Computed values

Formula & Space group & System & Theory & Volume [Å³ per atom] & lab value \\
\hline
TiCu2Sn & P4/mmm & - & vdW-DF-cx & 15.1 & - \\
hcp Ru & - & - & r2SCAN meta-GGA & 13.6 & volume 13.57 Å³/atom (diffraction) \\
WSi₃C₄ & Amm2, No. 38 & (001) biaxial strain, ε = -3% & GFN1-xTB (tight binding) & 11.6 & - \\
CuNbMoTe₄ & Pbcm, No. 57 & - & HSE06 hybrid DFT & 24.1 & - \\